Calculated properties

Formula  Space group  System  measured  Method  Remark  Result
rhombohedral As2PaZr  R-3m, No. 166  non-spin-polarized  -  r2SCAN  -  shear modulus of elasticity 52.9 GPa; Young's modulus E 139 GPa
sphalerite (zinc sulfide)  -  uniaxially strained by -2.4% along [111]  unstrained ZnS (F-43m): volume 19.84 Å³/atom (diffraction)  PET-OMAD-S (machine-learned potential)  -  mean atomic volume 19 Å3/atom
rhombohedral bismuth  R-3m, No. 166  -  -  PBEsol  doubtful  electronic DOS in a window of about ±0.2 eV centered on the Fermi energy 0.066 states/eV per atom
rhombohedral Br3GeTl  R-3, No. 148  window: 120 400  -  PBE  -  dominant Raman peak position (120–400 cm⁻¹ window) 185 1/cm; Raman efficiency of the most intense line between 120 and 400 cm⁻¹ 1042.1 10⁻⁹ per cm and steradian; total Raman scattering efficiency in the 120–400 cm⁻¹ range (excluding LO modes) 1574.9 10⁻⁹ per cm and steradian; area of the strongest Raman peak at 120–400 cm⁻¹ normalized to the total area above 50 cm⁻¹ (LO phonons omitted) 20 %; maximum phonon frequency ω_max at the Gamma point (no NAC) 204 1/cm
cation-first Al2PAs/Ga2PAs interface with Ga2PAs under +0% strain  -  -  -  Ours   (PBE)  positive if it keeps its carrier in the second material  valence band offset 0.486 eV; conduction band offset (CBO) -0.352 eV
rhombohedral AsO3Tl  R-3, No. 148  -  -  a calculation of effective masses (r2SCAN on HSE06's structure, without spin-orbit coupling)  -  average hole effective mass (r2SCAN) 0.91 m_0; DOS effective mass of electrons m_de 0.38 m_0; lightest principal electron mass 0.34 m_0; electron effective mass in the heaviest direction 0.42 m_0; energy of the next band above the CBM at the same k-point, relative to the CBM 2.22 eV; m*_DOS,h 1.77 m_0
tetragonal Li8Pb5  I4/mmm, No. 139  -  -  r2SCAN  -  Fermi velocity (RMS average) 11.02 10⁵ m/s; intermediate plasma frequency ω_p normalized to the smallest ω_p 5.1
cubic InIrLi2  F-43m, No. 216  -  -  r2SCAN  -  ρ_calc 8.68 g/cm3; energy above the convex hull of competing phases 35 meV per atom; cohesive energy (E_coh) 3.49 eV/atom; total density of states (TDOS) at E_F 0.29 per eV per atom
ZB gallium arsenide  -  -3% isotropic strain within the (001) plane  unstrained GaAs (F-43m): volume 22.59 Å³/atom (diffraction)  GFN1-xTB (tight binding)  -  mean atomic volume 23 Å3/atom
orthorhombic CoPd  Pmmn, No. 59  (100) face, film 5.3 angstroms in thickness  -  PBEsol  -  surface energy 2.1 J m-2
Rb2PtTe2  Immm  -  -  r2SCAN+rVV10  -  mean atomic volume 34 Å3/atom
trigonal Au4InLa3Sn2  P3m1, No. 156  -  -  r2SCAN  -  ρ_calc 9.76 g/cm3; energy above the convex hull of competing phases 30 meV per atom; cohesive energy (E_coh) 4.29 eV/atom; total density of states (TDOS) at E_F 0.22 per eV per atom
tetragonal F2OTe  P41, No. 76  -  -  HSE06  -  calculated energy gap 5.9 eV
trigonal BiI6Sb  P312, No. 149  two-dimensional crystal, 3L  -  r2SCAN+D3(BJ)  -  energy of cleavage 0.2 J m-2
tetragonal H2O4Se  P-4, No. 81  -  H2O4Se (P212121): volume 11.54 Å³/atom (diffraction)  r2SCAN+rVV10  -  mean atomic volume 12 Å3/atom
Mo2TeS3  P3m1  -  -  r2SCAN+D4  -  E_form -0.8 eV/atom
hexagonal ordered Si0.5Ge0.5  P-6m2, No. 187  -1.2% isotropic strain within the (10-10) plane  -  r2SCAN  -  ΔE vs. the undeformed cell 4.195 meV per atom; mean in-plane stress (negative in compression) -2.580 GPa
Nb2CGa MAX phase  P63/mmc  -  -  PBEsol  -  ρ_ab (phonon-limited, 300 K) 16.87 micro-ohm cm; e-ph resistivity at 300 K (I ∥ c) 42.04 micro-ohm cm; dimensionless electron–phonon coupling λ_el-ph 0.381; electron MFP at 300 K 6.761 nm
CsCl-type cobalt aluminide  -  uniaxially strained by -1% along [001]  -  PBEsol  -  electronic DOS in a window of about ±0.2 eV centered on the Fermi energy 0.404 states/eV per atom; direction-averaged ω_p 4.067 eV; free-carrier plasma energy in the ab plane 4.102 eV; c-axis Drude plasma frequency 3.998 eV; orientation-averaged ρλ product 16.70 10⁻¹⁶ Ω m²; ρ_0λ within the basal plane 16.14 10⁻¹⁶ Ω m²
GaAlN2  P3m1  -  -  MACE-MPA-0 (machine-learned potential)  -  relative total energy (R3m phase taken as zero) -4.06 meV per atom
cubic Ag2BPt6  Fm-3m, No. 225  -  -  r2SCAN  -  magnetic moment 0.0 μ_B/atom
cubic GeHfNi  F-43m, No. 216  -  -  PBE  -  lowest optical-branch frequency at the BZ center (negative for an imaginary mode) 190.7 1/cm
tetragonal CaFHg5Tl  P4/nmm, No. 129  -  -  r2SCAN+rVV10  -  calculated energy gap 0.0 eV
Ba2TeBrCl2  I4/mmm  -  -  r2SCAN  -  ρ_calc 4.18 g/cm3; energy above the convex hull of competing phases 69 meV per atom; cohesive energy (E_coh) 4.13 eV/atom